PBE0 run on aluminum antimonide in #216, (001) plane strained biaxially by +1.5% finished: calculated Eg = 2.21 eV; vs experiment: unstrained AlSb (cubic, F-43m): band gap 1.62 eV (298 K)
r2SCAN+D3(BJ) run on NbO4V(010) slab in #14, d_slab = 7.1 Å finished: mean density of states in a window of roughly ±0.2 eV centred on EF = 0.284 states/eV per atom, near-EF spin polarization = 93.76 %, maximum site-projected spin moment = 1.538 Bohr magnetons
GGA-PBE run on Cd5SSe4 in #160 finished: compression modulus = 47 GPa
GGA-PBEsol run on Ga2Mg in #189 finished: frequency of the lowest-lying optic mode at the zone centre = 68 cm-1, highest zone-centre vibrational wavenumber excluding the longitudinal-optical (LO) shift = 214 cm-1
r2SCAN+U fit to orders, Monte Carlo run on Cr2O6V in #33, transition: Curie finished: TC from Jij fitted to energies of spin configurations = 403 K
r2SCAN+rVV10 run on gold(I) chloride in #63 finished: calculated Eg = 2.08 eV
r²SCAN run on BeLaPt2 in #180 finished: crystal density = 12.00 g/cm^3, energy above the convex hull of competing phases = 75 meV/atom, crystal binding energy relative to isolated atoms = 5.79 eV per atom, N(EF) = 0.61 per eV per atom
r²SCAN run on LaPtSn in #189, wavelength: 633, thickness: 10 finished: lowest principal plasma energy = 1.60 eV, power reflection coefficient at 633 nm = 57 %, LSPR quality factor −ε′/ε″ (λ = 633 nm) = 0.03, CIELAB lightness = 76, red–green coordinate a* = 5, colour coordinate b* = 3
r²SCAN run on fluorite-type lanthanum dihydride, 5 GPa finished: e-ph coupling constant = 0.245, electronic MFP λe (T = 300 K) = 9.089 nm
RPBE run on zinc germanium nitride in #166, (0001) plane strained biaxially by +2.4% finished: effective mass of electrons = 0.64 m₀
VASP (PBEsol with hybrid band edges) run on tantalum-doped WS2 with a dopant concentration of 10^20.6 cm⁻³, grown at 525 °C and anion share 0.6 finished: log₁₀ of the valence-band hole concentration in cm⁻³ = 20.60, EA − EV = 0.203 eV, solute supersaturation Δμ = 0.315 eV
r²SCAN run on Ac2Cu2O5 in Pbam finished: largest atomic magnetic moment = 0.52 Bohr magnetons, magnetisation μ0M = 0.00 T, FM stabilisation energy against the most favourable competing order = -33 meV per magnetic atom
GGA-PBE run on Sb2O3 in P3 finished: crystal density = 3.04 g/cm^3, energy above the convex hull of competing phases = 27 meV/atom, crystal binding energy relative to isolated atoms = 4.21 eV per atom; vs experiment: Sb2O3 (phase not stated): density 5.76 g/cm³ (one of two listed values), cohesive energy 4.14 eV per atom (heats of formation)
r²SCAN run on AuNa5O2Te in #123 finished: average volume per atom = 21.3 Å3/atom
the Bethe-Salpeter equation (on r2SCAN's bands) run on wolframite-type magnesium tungstate finished: total oscillator strength of the lowest bright exciton = 1.34 per nm³, exciton singlet–triplet splitting = 280.8 meV, lowest bright exciton oscillator strength for optimally polarised light = 4.0 per nm³, S1 exciton binding energy (BSE) = 1.190 eV, first bright exciton energy above S1 = 136 meV, energy of the first non-dark singlet exciton relative to the lowest singlet = 136 meV
r2SCAN+rVV10 run on MoTe4W in #187 finished: average volume per atom = 25.8 Å3/atom
r2SCAN+rVV10 run on AuK6Se3Tl in #186 finished: ΔHf = -0.93 eV per atom
r2SCAN+rVV10, harmonic run on BaRu2Sb2 in #139, element: Sb finished: min ω_opt(Γ) (r2SCAN, < 0 if imaginary) = 89 cm-1, ω_max(Γ) (r2SCAN, no LO-TO splitting) = 246 cm-1, lowest cell-doubling phonon frequency (r2SCAN, negative if imaginary) = 49 cm-1, r²SCAN minimum phonon frequency (negative if imaginary, otherwise set to 0) = 0 cm-1, maximum phonon wavenumber at the r2SCAN level = 246 cm-1, average phonon frequency ⟨ω⟩ calculated with r2SCAN = 146 cm-1
r²SCAN run on Ac3GaO6 in #14 finished: ε∞ (r2SCAN) = 4.33
r2SCAN+rVV10 run on cesium silver bismuth chloride double perovskite (remark: without LO-TO splitting) finished: highest phonon wavenumber at q = 0 (without LO–TO splitting) = 286 cm-1; vs experiment: highest zone-centre phonon 280 cm⁻¹ (single crystal, Raman spectroscopy at 532 nm)
HSE run on Li14N6O3P2 in #147 finished: calculated Eg = 5.24 eV
PET-MAD-S 1.6 (machine-learned potential) run on tantalum phosphide in #194 finished: average volume per atom = 15.6 Å3/atom
PET-OMat-S+D3(BJ) (machine-learned potential) run on AlGaP2 in #156, (0001) plane strained biaxially by -2% finished: average volume per atom = 19.6 Å3/atom
r²SCAN run on beryllium in #194 finished: lowest optical-branch frequency at the BZ center (negative for an imaginary mode) = 475.5 cm-1, phonon-limited in-plane resistivity ρab at 300 K = 2.890 μΩ-cm, e-ph resistivity at 300 K (I ∥ c) = 3.872 μΩ-cm, electronic MFP λe (T = 300 K) = 66.68 nm; vs experiment: resistivity 3.13 μΩ cm (α, hcp, in the basal plane, 298 K), resistivity 4.31 μΩ cm (single crystal, along c, 293 K, 99.99 wt% pure)
r²SCAN run on MnP-type platinum silicide finished: calculated Eg = 0.00 eV; vs experiment: band gap 0 eV (B31, a metal, no gap)
GGA-PBE run on Hf7Nb2 in #187 finished: calculated Eg = 0.00 eV
PET-MAD-S 1.6+D3(BJ) (machine-learned potential) run on AlCl6Ga in #5, two-dimensional crystal, 2-layer finished: cleaving energy = 0.22 J/m²
HSE run on wurtzite cadmium selenide in #186, 2 GPa finished: calculated Eg^dir = 1.398 eV; vs experiment: CdSe (P63mc) at ambient pressure: band gap 1.7 eV (300 K)
r²SCAN run on Al3As2InSb2 in #115 finished: average volume per atom = 27.5 Å3/atom
r²SCAN run on AlGa5N6 in #157 finished: low-frequency dielectric constant = 9.6
r2SCAN+rVV10 run on BaPtSb in P63/mmc finished: calculated Eg = 0.00 eV; vs experiment: BaPtSb (P-6m2): band gap 0 eV (a metal, no gap)
r2SCAN+rVV10 run on ILa2P in #166 finished: crystal density = 5.83 g/cm^3, crystal binding energy relative to isolated atoms = 5.05 eV per atom, N(EF) = 0.40 per eV per atom